Si4C3Ge in Amm2 | DFT-r2SCAN | lattice constant a 3.206 Å | b lattice parameter 6.660 Å | length of lattice vector c 9.445 Å
SrMo2Si2C in P4/mmm, P substituting for C, 1 in 4 | DFT-r2SCAN | lattice constant a 4.290 Å | length of lattice vector c 5.601 Å | average distance from the dopant site to its 4 nearest neighbors 2.297 Å | relative change in volume per atom 3.847 %
gurimite (barium orthovanadate), 8 GPa | DFT-r2SCAN | lattice constant a 5.595 Å | length of lattice vector c 21.02 Å | crystallographic density Dx 5.610 g/cm³ | average nearest-neighbor distance 1.906 Å | smallest first-neighbour distance of barium 2.557 Å | d_max from Ba to its first coordination shell 2.854 Å [measured: Ba3V2O8 (R-3m) at ambient pressure: density 5.14 g/cm³; Ba3V2O8 (R-3m) at ambient pressure: a = 5.791, c = 21.321 Å (diffraction)]
WP2 in Cmc21, Al substituting for W, 1 in 12 | DFT-r2SCAN | lattice constant a 3.208 Å | b lattice parameter 11.19 Å | length of lattice vector c 4.983 Å | average distance from the dopant site to its 7 nearest neighbors 2.555 Å | relative change in volume per atom 0.778 %
HfCrAl6 in P4/mmm, 120° magnetic spiral | DFT-PBEsol | lattice constant a 3.837 Å | length of lattice vector c 8.413 Å | crystallographic density Dx 5.261 g/cm³ | average nearest-neighbor distance 2.712 Å
IrO2 (iridium(IV) oxide) in P42/mnm, under uniaxial strain of -1.5% in the [001] direction | DFT-r2SCAN | lattice constant a 4.511 Å | length of lattice vector c 3.114 Å | crystallographic density Dx 11.75 g/cm³ | average nearest-neighbor distance 1.958 Å | smallest first-neighbour distance of iridium 1.958 Å | d_max from Ir to its first coordination shell 1.985 Å [measured: unstrained IrO2 (P42/mnm): density 11.7 g/cm³; unstrained IrO2 (rutile, P42/mnm): a = 4.49, c = 3.14 Å]
ZrIr in Pm-3m | DFT (LDA) | lattice constant a 3.246 Å [measured: a = 3.318 Å (B2)]
BiCuSeO in P4/nmm, +1.5% (001) biaxial strain | DFT-PBEsol | lattice constant a 3.954 Å | length of lattice vector c 8.714 Å | crystallographic density Dx 8.958 g/cm³ | average nearest-neighbor distance 2.409 Å | smallest first-neighbour distance of oxygen 2.333 Å | d_max from O to its first coordination shell 2.333 Å [measured: unstrained BiCuSeO (P4/nmm): density 8.9 g/cm³ (298 K, theoretical density from unit cell); unstrained BiCuSeO (P4/nmm): a = 3.93, c = 8.932 Å (293 K, neutron powder diffraction)]
Mg3Y3CuSi2 in P-62m | DFT-PBEsol | lattice constant a 7.139 Å | length of lattice vector c 4.209 Å | crystallographic density Dx 4.106 g/cm³ | average nearest-neighbor distance 2.814 Å
IrCuAl2 in Cmme, substitutional Ge on the Al site (Ge(Al)) (14-fold site), substituted fraction x = 1/24 | DFT-r2SCAN | lattice constant a 5.086 Å | b lattice parameter 8.040 Å | length of lattice vector c 5.214 Å | average distance from the dopant site to its 14 nearest neighbors 2.771 Å | relative change in volume per atom 0.284 %
B1 yttrium monosulphide | r2SCANh | lattice constant a 5.518 Å [measured: a = 5.5 Å (NaCl structure)]
MoSn2S6 in P-31m | r2SCAN+rVV10 | lattice constant a 6.339 Å | length of lattice vector c 5.654 Å | crystallographic density Dx 4.436 g/cm³ | average nearest-neighbor distance 2.459 Å
In3Al2P3Sb2 in Imm2 | DFT-HSE06 | lattice constant a 4.233 Å | b lattice parameter 4.233 Å | length of lattice vector c 29.92 Å | crystallographic density Dx 4.553 g/cm³ | average nearest-neighbor distance 2.549 Å | mean nearest-neighbour (NN) distance of indium for a coordination number of 4 2.637 Å
Sr3CaZn4 in P4/mmm | DFT-r2SCAN | lattice constant a 3.845 Å | length of lattice vector c 15.17 Å
In7GaSe4S4 in P3m1, substitutional I on the S site (I(S)) (site 2 of 4), substituted fraction x = 1/12 | r2SCAN+D3(BJ) | lattice constant a 3.925 Å | length of lattice vector c 33.36 Å | average distance from the dopant site to its 3 nearest neighbors 2.984 Å | relative change in volume per atom 1.650 %
wolframite-type magnesium wolframate in P2/c | SCAN | lattice constant a 4.661 Å | b lattice parameter 5.676 Å | length of lattice vector c 4.902 Å | interaxial angle β 90.42 deg [measured: a = 4.688 Å (single crystal, 293 K, single-crystal X-ray diffraction, on the paper's own axes)]
K2EuSiSe5 in P21/c | r2SCAN+rVV10 | lattice constant a 11.621 Å | b lattice parameter 9.776 Å | length of lattice vector c 8.822 Å | interaxial angle β 91.28 deg
TmAu3 in Pmmn | r2SCAN0 | lattice constant a 4.954 Å | b lattice parameter 6.079 Å | length of lattice vector c 5.047 Å [measured: a = 5.068, b = 6.03, c = 4.93 Å (diffraction, on the paper's own axes)]
FeIr2 in P-3m1 | DFT-r2SCAN | lattice constant a 2.698 Å | length of lattice vector c 6.472 Å | crystallographic density Dx 17.92 g/cm³ | average nearest-neighbor distance 2.609 Å | min. internuclear distance 2.609 Å
CaMg2Sb2 in P-3m1 | DFT-r2SCAN | lattice constant a 4.662 Å | length of lattice vector c 7.578 Å | crystallographic density Dx 3.868 g/cm³ | average nearest-neighbor distance 2.933 Å | mean nearest-neighbour (NN) distance of calcium for a coordination number of 6 3.276 Å [measured: a = 4.66, c = 7.58 Å (Al2CaSi2 type, X-ray diffraction), density 3.95 g/cm³ (Al2CaSi2 type, direct density measurement)]
demicheleite-(Cl) (BiSCl) in Pnma | DFT-r2SCAN | lattice constant a 7.812 Å | b lattice parameter 4.000 Å | length of lattice vector c 10.463 Å [measured: a = 7.75, b = 3.994, c = 9.976 Å (powder X-ray diffraction, on the paper's own axes)]
Ba2Er2O5 in C2/m, +0.75% biaxial strain in the (010) plane | DFT-PBEsol | lattice constant a 12.27 Å | b lattice parameter 4.203 Å | length of lattice vector c 7.039 Å | crystallographic density Dx 7.558 g/cm³ | average nearest-neighbor distance 2.322 Å | smallest first-neighbour distance of oxygen 2.183 Å
TaSn2S2Se4 in C2/m | r2SCAN+rVV10 | lattice constant a 13.87 Å | b lattice parameter 3.647 Å | length of lattice vector c 8.956 Å | crystallographic density Dx 6.014 g/cm³ | average nearest-neighbor distance 2.582 Å | lattice parameter β (conventional cell) 103.4 deg
Sn2Si5C4Ge3 in R3m | r2SCAN+rVV10 | lattice constant a 3.196 Å | length of lattice vector c 78.48 Å | crystallographic density Dx 4.620 g/cm³ | average nearest-neighbor distance 2.099 Å | smallest first-neighbour distance of silicon 1.799 Å | d_max from Si to its first coordination shell 2.481 Å